When SiO2 (P3221) is measured, the volume is 12.58 Å³/atom (298 K, diffraction). We ran r2SCAN meta-GGA on siliceous ferrierite (SiO2) [Immm] and found that its cell volume per atom is 19 Å³/atom.

When AsPdY [P-62m] is calculated with r2SCAN meta-GGA, the imaginary part of the interband dielectric function at 0.5 eV is 12, the imaginary part of the interband dielectric function at 0.75 eV is 8.7, the imaginary part of the interband dielectric function at 1 eV is 9.9, the imaginary part of the interband dielectric function at 1.25 eV is 11, the imaginary part of the interband dielectric function at 1.5 eV is 13 and the imaginary part of the interband dielectric function at 2 eV is 16.

When orthorhombic magnesium germanium nitride (010)/orthorhombic AlInN2(100) [wurtzite (11-20)], lattice match 3 is calculated with r2SCAN+rVV10 with HSE06 band edges, the Ev(film) - Ev(substrate) is -0.601 eV and the Ec(film) - Ec(substrate) is 1.05 eV.

Measurements on Mn5Si3 (P63/mcm) find a = 6.912, c = 4.812 Å. When hexagonal Mn5Si3 [P63/mcm] is calculated with rVV10, the unit cell dimension a is 6.781 Å and the length of lattice vector c is 4.656 Å.

We ran r2SCAN+U+rVV10 on KCoBr4 [Fddd] and found that its ΔHf is -0.9 eV per atom.

When BaIrO2 [Cmcm] is calculated with r2SCAN meta-GGA, the Fermi-level density of states is 0.23 per eV per atom.

We ran r2SCAN meta-GGA on indium nitride (InN) [Pnnm] and found that its modulus of elasticity in shear is 53 GPa and its Young modulus is 142 GPa.

We ran r2SCAN meta-GGA on Ag2IrO4 [C2/m] and found that its incompressibility is 116 GPa.

When a magnesium-on-copper substitution in copper(I) tetrathiomolybdate (Cu2MoS4) [P-42m] is calculated with r2SCAN+rVV10 with HSE06 band edges (remark: further charges may be stable), the (0/+) charge transition level above the VBM is 0.89 eV and the (0/+) charge transition level below the CBM is 0.94 eV.

We ran r2SCAN meta-GGA on SrRhGe3 [I4mm] and found that its unscreened free-carrier plasma energy ħω_p is 4.23 eV, its minimum principal-axis bare plasma energy ħω_p,min is 4.00 eV, its lowest plasmon frequency is 15.35 eV, its plasmonic FOM (−Re ε/Im ε) at 633 nm is 0.73, its opaque-surface solar absorptance α_sol is 38 % and its luminous transmittance T_lum for a 10 nm thin film is 39 %.

When the 121Sb Mössbauer spectrum of Cs2Sb [Pnma] is calculated with r2SCAN+rVV10, the average isomer shift relative to InSb is 0.33 mm/s.

When AuRu2Ti3 [P4/mmm] is calculated with r2SCAN meta-GGA, the shortest Ti–Ru distance is 2.64 Å and the shortest Ti–Au distance is 2.85 Å.

We ran r2SCAN with HSE06 band edges on interstitial S in CuScS2 [P3m1] (in the growth that favours it most) (remark: further charges may be stable) and found that its formation energy ΔEf with the Fermi level at the center of the bandgap is 2.46 eV.

When interstitial hydrogen in titanium pyroarsenate (TiAs2O7) [C2/c] (in the growth environment that most promotes this defect) is calculated with r2SCAN with HSE06 band edges, the formation energy ΔEf with the Fermi level at the center of the bandgap is -0.24 eV.

We ran r2SCAN meta-GGA on CaInIrSn [Cmc21] and found that its modulus of elasticity in shear is 39.8 GPa, its Young modulus is 103 GPa, its Poisson's ratio σ is 0.29, its ρ_calc is 8.67 g/cm3, its K is 80.2 GPa and its universal anisotropy factor AU is 0.75.

When C12H20O4 [P21] is calculated with r2SCAN+rVV10 shifted to the HSE06 gap, the energy at which direct absorption first reaches 1 per micrometre is 7.04 eV, the calculated offset of the absorption onset above the band gap is 0.46 eV, the energy at which direct absorption first reaches 10 per micrometre is 8.22 eV, the absorption coefficient at 589 nm from direct transitions is 0.00 per μm and the limiting efficiency of a 0.5-micrometre-thick solar cell based on the direct absorption spectrum is 0.0 %.